Calculated properties

Task: estimate the DFT-r2SCAN result for MgIr4B4 (space group P42/nmc).
Answer: g(EF) 0.30 per eV per atom

Q: What does r2SCAN+rVV10 give for Hg2MnTe3 (space group P3m1)?
A: The electron occupation of the 5p subshell per tellurium atom is 4.9 and the VBM-referenced center of mass of the occupied Te 5p partial DOS is -2.42 eV.

Q: What does DFT-r2SCAN give for Sc2Pt2Au (space group P4/mbm)?
A: The electron occupation of the 3d subshell per scandium atom is 1.8, the barycentre of the filled part of the Sc 3d band referenced to the Fermi energy is -3.00 eV, the electron occupation of the 5d subshell per platinum atom is 9.1, the barycentre of the filled part of the Pt 5d band referenced to the Fermi energy is -3.69 eV, the electron occupation of the 5d subshell per gold atom is 9.7 and the barycentre of the filled part of the Au 5d band referenced to the Fermi energy is -4.53 eV.

Q: What does r2SCAN+rVV10 give for InSbSe (space group Cm)?
A: The elastic modulus c44 is 14.2 GPa, the elastic modulus c55 is 10.5 GPa, the elastic modulus c66 is 9.6 GPa, the elastic modulus c15 is 2.1 GPa, the elastic modulus c25 is -4.3 GPa and the elastic modulus c35 is -6.1 GPa.

Measurements on Co (cubic close-packed (fcc), nanocrystalline, Fm-3m) find an ordered moment of 1.8 μB (film, 21.6 nm, for Co, 300 K, SQUID magnetometry).
Task: estimate the DFT-PBEsol result for cobalt (space group Fm-3m) (ε = -3% along [001], all other strain components zero).
Answer: DOS within ~0.2 eV of EF 1.116 states/eV per atom, Fermi velocity averaged over the Fermi surface 3.805 10⁵ m/s, electron spin polarization in an energy window around EF -71.73 %, max. atomic spin moment ms 1.646 μ_B and uniaxial tensile stress (negative in compression) -9.909 GPa

Task: estimate the r2SCAN with HSE06 band edges result for O_F in cesium tetrafluoroborate (space group Pnma) (Wyckoff 4c, x = 0.12, y = 0.25, z = 0.56, in the chemical potential limit that most favors the defect).
Answer: ΔHf (EF = E_VBM + Eg/2) 1.84 eV

Task: estimate the DFT-r2SCAN result for HoPS (space group Pnma) (T = 600 K).
Answer: median phonon group velocity (heat-carrying modes, minimum-κ direction) 1.9 km s⁻¹ and median τ of heat-carrying phonons along the direction of lowest κ 10 ps

Task: estimate the DFT-r2SCAN result for ScHfPt4In2 (space group P-6m2).
Answer: Hf NQCC (absolute value) 1345 MHz, highest ν_NQR(Hf) 288 MHz, principal EFG component Vzz at the In site 20.7 ×10²¹ V/m², EFG asymmetry parameter η at the In site 0.00, In NQCC (absolute value) 387 MHz and highest ν_NQR(In) 64.5 MHz

Q: What does PET-OMat-S (machine-learned potential) give for Ta6CN5 (space group P-6m2)?
A: The formation enthalpy is -1.07 eV per atom.

Task: estimate the DFT-r2SCAN result for Al2BP2As (space group I-4m2) (-1% uniaxial strain along [100]) (remark: without LO-TO splitting).
Answer: highest Γ-point phonon frequency 642 1/cm

Q: What does DFT-r2SCAN give for Ca3CuGa3 (space group C2/m)?
A: The imaginary part of the interband dielectric function at 0.5 eV is 58, the imaginary part of the interband dielectric function at 0.75 eV is 36, the imaginary part of the interband dielectric function at 1 eV is 28, the imaginary part of the interband dielectric function at 1.25 eV is 21, the imaginary part of the interband dielectric function at 1.5 eV is 24 and the imaginary part of the interband dielectric function at 2 eV is 15.

Q: What does r2SCAN+SOC give for holes in LiSrB3S6 (space group Cc)?
A: The peak τ-scaled power factor σS²/τ at room temperature is 8.6 ×10¹⁰ W/(m K² s), the peak τ-scaled power factor σS²/τ at 600 K is 9.0 ×10¹⁰ W/(m K² s) and the peak τ-scaled power factor σS²/τ at 900 K is 8.7 ×10¹⁰ W/(m K² s).

Task: estimate the SevenNet-0 (machine-learned potential) result for InTlF6 (space group R-3).
Answer: bulk modulus B0 19 GPa

When Sm (α, R-3m) is measured, the bulk modulus is 37.8 GPa (298 K).
Task: estimate the DFT-r2SCAN result for hexagonal close-packed samarium.
Answer: bulk modulus B0 35 GPa

Q: What does r2SCAN shifted to the HSE06 gap give for PdSi3P4 (space group I-42m)?
A: The calculated offset of the absorption onset above the band gap is 0.55 eV, the direct absorption onset at α = 10 μm⁻¹ is 1.80 eV, the direct absorption coefficient at 589 nm is 26 per μm and the ideal PCE at 0.5 μm absorber thickness (direct transitions only) is 18.8 %.

Task: estimate the DFT-r2SCAN result for Cu2InBS4 (space group I-4).
Answer: square root of the 1D mean-square displacement of B at 0 K 5.9 pm, square root of the 1D mean-square displacement of B at room temperature 8.4 pm, square root of the 1D mean-square displacement of S at 0 K 4.8 pm, square root of the 1D mean-square displacement of S at room temperature 8.3 pm, square root of the 1D mean-square displacement of Cu at 0 K 5.3 pm and square root of the 1D mean-square displacement of Cu at room temperature 11.7 pm